Calculated properties

We ran PBEsol+DMFT at 1200 K on Ac2O4Tc (space group I4/mmm, No. 139) (double counting: following, kelvin: 1200) and found that its DMFT magnetic-ion character of the band-edge states (lesser of the two edge values, 0 if there is no gap or a broad band defines it) is 73 %.
We ran r2SCAN on In2SrTl2 (space group I4/mmm, No. 139) and found that its magnetization M is 0.00 μB/atom.
When HfN6 (space group P63/m, No. 176) is calculated with r²SCAN, for the best-conducting or the mean polarisation (remark: above a zero of ε1 at 0.53 eV that is too damped to count), the lowest plasmon energy for the most conductive or the average polarisation is 4.16 eV.
When Mn2GeSi2 (space group Pcca) is calculated with r2SCAN, the largest atom-resolved magnetic moment is 2.74 Bohr magnetons, the μ0M is 0.00 T and the Fermi-level spin polarization magnitude is 0.0 %.
When Be4P2Se (space group I-4m2, No. 119) is calculated with r²SCANh, the magnetization M is 0.00 μB/atom.
When Ba3O9Te2 (space group P63/mmc, No. 194) is calculated with r2SCAN, the mean atomic volume is 15.3 Å^3/atom. In the lab, it shows a volume of 15.19 Å³/atom (diffraction).
When tetragonal O3PbTi is calculated with PBE, the calculated energy gap is 1.72 eV.
When Co2RhSn (space group F-43m, No. 216) (double counting: fixed, kelvin: 600) is calculated with PBEsol+DMFT at 600 K with a fixed double counting, paramagnetic, the PM-state E_gap (DMFT) is 0.0 eV, the maximum persistent local moment μ_loc (one Cartesian component, paramagnetic DMFT) is 1.9 Bohr magnetons and the highest DMFT-calculated instantaneous local moment along the quantization axis is 1.99 Bohr magnetons.
We ran PBEsol on AsBaLi (space group P-6m2, No. 187) and found that its lowest zone-centre optic mode frequency (negative when imaginary) is 78.89 cm-1.
When Cu3S2Se2Ta (space group Cmm2, No. 35) is calculated with HSE06, the calculated Eg^dir is 3.14 eV.
We ran PBEsol on rock-salt SrS (space group Fm-3m) (+1% uniaxial strain along [001]) and found that its hole effective mass (harmonic mean over directions) is 0.504 m_e, its shear modulus (VRH average) is 34.12 GPa, its Hill-averaged Young's modulus is 83.86 GPa, its energy relative to the unstrained structure is 0.909 meV atom⁻¹ and its uniaxial stress (tension positive) is 1.110 GPa.
When CsH (space group I41md, No. 109) is calculated with the Bethe-Salpeter equation (on r²SCAN's bands), the lowest singlet exciton binding energy from the Bethe–Salpeter equation is 1.163 eV, the energy offset ΔE of the lowest optically bright exciton from the lowest singlet state is 0.000 meV, the first bright exciton's total oscillator strength is 2.51 per nm³, the oscillator strength f of the lowest-energy bright exciton, maximized over light polarization is 3.8 per nm³ and the ΔEST is 309.1 meV.